First-principles data

NbNi3 in P6_3/mmc
functional: PBEsol+SOC
theoretical band gap: 0.00 eV

VCl3 in R-3
functional: r2SCAN0
theoretical band gap: 3.82 eV
measured: VCl3 (R-3): band gap = 2.08 eV (film, 1 layer, 4.3 K, scanning tunnelling spectroscopy)

layered LiNbO2, under uniaxial strain of +2% in the [11-20] direction
functional: hybrid DFT (HSE06)
theoretical band gap: 2.17 eV

Ca0.083Ni0.917Nb2O6 in Pbcn, random mixed crystal
functional: hybrid DFT (HSE06)
theoretical band gap: 4.19 eV

CsNaCeO3 in P21/m
functional: DFT (r2SCAN)
theoretical band gap: 2.51 eV

YAlSiO5 in P2_1/c
functional: DFT (r2SCAN)
theoretical band gap: 5.68 eV

corundum-type Mg4Ta2O9 in P-3c1
functional: hybrid DFT (HSE06)
theoretical band gap: 5.98 eV

Y5Cu2Bi in I4/mcm
functional: DFT (r2SCAN)
theoretical band gap: 0.00 eV

Cr3Ge in Fm-3m, under biaxial strain of -1% in the (111) plane
functional: DFT (LDA)
theoretical band gap: 0.00 eV
measured: unstrained Cr3Ge (A15, Pm-3n): band gap = 0 eV (a metal, no gap)

NiSn in P6_3/mmc, under uniaxial strain of +1.5% in the [0001] direction
functional: hybrid DFT (HSE06)
theoretical band gap: 0.00 eV

NaAgF6 in R-3m, 1.5 GPa
functional: hybrid DFT (HSE06)
theoretical band gap: 3.02 eV

PdAu2 in C2/m
functional: hybrid DFT (HSE06)
theoretical band gap: 0.00 eV